When AlCr<sub>5</sub> (space group P4/mmm) is calculated with HSE06 (remark: doubtful), the DOS within ~0.2 eV of E<sub>F</sub> is 0.141 states/eV per atom, the degree of spin polarisation around E<sub>F</sub> is -15.37 % and the maximum atom-resolved spin moment is 3.225 μ_B. We ran BEEF-vdW on AuC<sub>2</sub>Hf<sub>4</sub>S (space group P-6m2) and found that its DOS within ~0.2 eV of E<sub>F</sub> is 0.520 states/eV per atom. When Ni<sub>4</sub>PtZn (space group Cmmm) (spins ferromagnetic) is calculated with PBEsol, the DOS within ~0.2 eV of E<sub>F</sub> is 1.274 states/eV per atom, the degree of spin polarisation around E<sub>F</sub> is -54.61 % and the maximum atom-resolved spin moment is 0.467 μ_B. We ran TASK on AgSSb (space group Pmn2<sub>1</sub>) (on the lattice of CuSbS) and found that its DOS within ~0.2 eV of E<sub>F</sub> is 0.280 states/eV per atom. We ran r2SCAN on Zr4NiGaN2 (space group P-6m2) (+1.5% biaxial strain in the (0001) plane) and found that its DOS within ~0.2 eV of E<sub>F</sub> is 0.669 states/eV per atom, its strain energy is 4.564 meV per atom and its average of the two in-plane principal stresses (tension taken as positive) is 3.509 GPa. We ran PBEsol on Cd<sub>2</sub>Mg<sub>3</sub>Pt<sub>2</sub> (space group R-3m) and found that its DOS within ~0.2 eV of E<sub>F</sub> is 0.353 states/eV per atom, its G<sub>VRH</sub> is 19.97 GPa, its Hill Young's modulus E<sub>H</sub> is 55.76 GPa, its C11 is 145.2 GPa, its C12 is 115.3 GPa and its C13 is 52.04 GPa. We ran LDA on Au (gold) (space group Fm-3m) and found that its DOS within ~0.2 eV of E<sub>F</sub> is 0.280 states/eV per atom, its Fermi velocity averaged over the Fermi surface is 13.46 10⁵ m/s, its G<sub>VRH</sub> is 25.10 GPa, its Hill Young's modulus E<sub>H</sub> is 72.21 GPa, its C11 is 214.2 GPa and its C12 is 186.9 GPa. When Au (Fm-3m) is measured, the shear modulus is 27.6 GPa, the Young's modulus is 82.7 GPa (fcc), the C11 is 186 GPa (fcc, single crystal, 298 K) and the C12 is 163 GPa (single crystal, 300 K). When ordered Hf<sub>1.5</sub>Ti<sub>0.5</sub>Pb (space group Fmm2) is calculated with PBEsol, the DOS within ~0.2 eV of E<sub>F</sub> is 0.460 states/eV per atom. We ran HSE06 on Sn6SiGe3 (space group Imm2) (at 2 GPa) and found that its DOS within ~0.2 eV of E<sub>F</sub> is 0.029 states/eV per atom. We ran r²SCAN+rVV10 on Fe3As (space group Pm-3m) and found that its DOS within ~0.2 eV of E<sub>F</sub> is 0.398 states/eV per atom, its Fermi velocity averaged over the Fermi surface is 5.389 10⁵ m/s, its degree of spin polarisation around E<sub>F</sub> is -19.78 % and its maximum atom-resolved spin moment is 2.902 μ_B. We ran r2SCAN on Rh<sub>3</sub>Ti<sub>2</sub>Y (space group P4/mmm) (remark: doubtful) and found that its DOS within ~0.2 eV of E<sub>F</sub> is 0.593 states/eV per atom. When BaIrRhSn<sub>2</sub> (space group P4/nmm) is calculated with r²SCAN-L, the DOS within ~0.2 eV of E<sub>F</sub> is 0.743 states/eV per atom.